{"formula": "Ce2Te7Br2O17 (P2/c, Z = 2, 100 K, diffraction)", "source": "measured", "unit cell volume [Å³]": 989.5}
{"formula": "C3H6O3N10 (P1, 22 atoms per cell, 296 K, diffraction)", "source": "measured", "unit cell volume [Å³]": 209.6}
{"formula": "Ba3MnTa2O9 (hexagonal perovskite, P-3m1, 15 atoms per cell, ceramic, 298 K)", "source": "measured", "unit cell volume [Å³]": 209.5}
{"formula": "CeNbO4 (C2/c, Z = 4, diffraction)", "source": "measured", "unit cell volume [Å³]": 324.5}
{"formula": "ZnSb2O4 (P42/mbc, Z = 4, diffraction)", "source": "measured", "unit cell volume [Å³]": 429.4}
{"formula": "TaB2 (P6/mmm, 3 atoms per cell, powder)", "source": "measured", "unit cell volume [Å³]": 26.44}
{"formula": "NaCON4H3 (Pmma, 20 atoms per cell, diffraction)", "source": "measured", "unit cell volume [Å³]": 212.9}
{"formula": "C6H8O6N (P-1, 42 atoms per cell, 293 K, diffraction)", "source": "measured", "unit cell volume [Å³]": 388.3}
{"formula": "Tm9Fe10Ge10 (Immm, 58 atoms per cell, diffraction)", "source": "measured", "unit cell volume [Å³]": 997.3}
{"formula": "Pt3Fe (isoferroplatinum, Pm-3m, 4 atoms per cell)", "source": "measured", "unit cell volume [Å³]": 57.78}
{"formula": "CuH8C6IN2 (P21/c, Z = 4, 293 K, diffraction)", "source": "measured", "unit cell volume [Å³]": 866.3}
{"formula": "Zr6BI12 (R-3, hexagonal axes, Z = 3, diffraction)", "source": "measured", "unit cell volume [Å³]": 1827}
{"formula": "CaMg(CO3)2 (dolomite, R-3, hexagonal axes, Z = 3, approximate value)", "source": "measured", "unit cell volume [Å³]": 323.3}
{"formula": "C12H14FeN4O6 (P-1, 37 atoms per cell, 298 K, diffraction)", "source": "measured", "unit cell volume [Å³]": 368.2}
{"formula": "EuBi2BrO4 (P4/mmm, Z = 1, powder X-ray diffraction)", "source": "measured", "unit cell volume [Å³]": 139.7}
{"formula": "SnO2 (tetragonal, P42/mnm, Z = 2, powder, XRD Rietveld refinement)", "source": "measured", "unit cell volume [Å³]": 71.71}
{"formula": "Nb (bcc (A2), Im-3m, 2 atoms per cell)", "source": "measured", "unit cell volume [Å³]": 35.77}
{"formula": "BaV2Zn3H2O10 (R-3m, hexagonal axes, Z = 3, 293 K, diffraction)", "source": "measured", "unit cell volume [Å³]": 648.5}
{"formula": "Sn (diamond cubic, Fd-3m, 8 atoms per cell)", "source": "measured", "unit cell volume [Å³]": 273.7}
{"formula": "Mn7SbAsO12 (Imma, Z = 4, diffraction)", "source": "measured", "unit cell volume [Å³]": 997.1}
{"formula": "LiCeSn2 (Cmcm, 16 atoms per cell, diffraction)", "source": "measured", "unit cell volume [Å³]": 363.3}
{"formula": "Ag4TeN2O6 (P213, Z = 4, diffraction)", "source": "measured", "unit cell volume [Å³]": 642.1}
{"formula": "Mn4Si7 (P-4c2, Z = 4, diffraction)", "source": "measured", "unit cell volume [Å³]": 533.1}
{"formula": "Ge (α, cF8, Fd-3m, 8 atoms per cell, 298 K)", "source": "measured", "unit cell volume [Å³]": 181.1}
{"formula": "Ga2Se3 (Cc, Z = 4, diffraction)", "source": "measured", "unit cell volume [Å³]": 491.1}
{"formula": "KVOF3 (Pnma, Z = 8, single crystal, 173 K, single-crystal X-ray diffraction)", "source": "measured", "unit cell volume [Å³]": 709.1}
{"formula": "AlAs (cubic, F-43m, Z = 4, single crystal, 300 K)", "source": "measured", "unit cell volume [Å³]": 181.3}
{"formula": "Ti4AlN3 (hexagonal, P63/mmc, 16 atoms per cell, 298 K)", "source": "measured", "unit cell volume [Å³]": 181.1}
{"formula": "HfMn2 (MgNi2 type (C36), P63/mmc, 24 atoms per cell)", "source": "measured", "unit cell volume [Å³]": 356.6}
{"formula": "VIr (P4/mmm, Z = 1, diffraction)", "source": "measured", "unit cell volume [Å³]": 27.58}
{"formula": "Sr2ZnO2Cu2Se2 (tetragonal Sr2Mn3Sb2O2 type, I4/mmm, 18 atoms per cell, 298 K, powder X-ray diffraction)", "source": "measured", "unit cell volume [Å³]": 304.1}
{"formula": "Ag (Fm-3m, 4 atoms per cell, photographic X-ray diffraction)", "source": "measured", "unit cell volume [Å³]": 67.92}